Computed values

crystal & symmetry & case & theory & linear CTE α_avg (300 K) [10⁻⁶/K] & Grüneisen parameter at 300 K & C_p at 300 K [J/(mol K)] & 298.15 K entropy [J/(mol K)] & experiment \\
\hline
Ag₃Mg₂Li & #164 & - & PET-OMAD-S (machine-learned potential) & 25.11 & 1.994 & 145.80 & 222.72 & - \\
B2 ScRu & Pm-3m & - & GGA-PBEsol & 8.968 & 1.688 & 48.56 & 63.62 & - \\
rock-salt TiN & Fm-3m & - & GGA-PBEsol & 6.525 & 1.786 & 37.22 & 29.38 & linear thermal expansion coefficient = 9.35 10⁻⁶/K (cubic), heat capacity = 37.07 J/(mol K) (rock-salt, 298 K), standard entropy = 30.3 J/(mol K) (cubic, 298 K) \\
RhIr₃ & #221 & - & PET-OMAD-S (machine-learned potential) & 6.793 & 2.639 & 96.56 & 132.92 & Ir0.75Rh0.25 (alloy, Fm-3m): linear thermal expansion coefficient = 7.63 10⁻⁶/K (295 to 403 K, push-rod dilatometry) \\
NaCl-type AgCl & - & - & GGA-PBEsol & 27.16 & 2.320 & 51.46 & 95.14 & linear thermal expansion coefficient = 32.9 10⁻⁶/K (295 K, compiled room-temperature measurements), Grüneisen parameter = 2.08, heat capacity = 12.7 cal/(mol K) (298 K), standard entropy = 96 J/(mol K) (cubic, 298 K) \\
SnTiMg₂O₆ & #146 & - & PET-OMAD-S (machine-learned potential) & 7.777 & 1.220 & 190.4 & 164.3 & - \\
rock-salt CaSe & Fm-3m & - & GGA-PBEsol & 14.64 & 1.469 & 48.48 & 69.88 & heat capacity = 48.1 J/(mol K) (B1, 298.15 K), standard entropy = 67 J/(mol K) (B1, 298.15 K) \\
In & #139 & at 2 gigapascals & PET-OMAD-S (machine-learned potential) & 10.93 & 1.034 & 24.90 & 53.22 & In (I4/mmm) at ambient pressure: linear thermal expansion coefficient = 32.4 10⁻⁶/K (293 K), Grüneisen parameter = 2.24 (at normal volume (V/V0 = 1)), heat capacity = 27.4 J/(mol K) (300 K), standard entropy = 13.8 cal/(mol K) (298 K) \\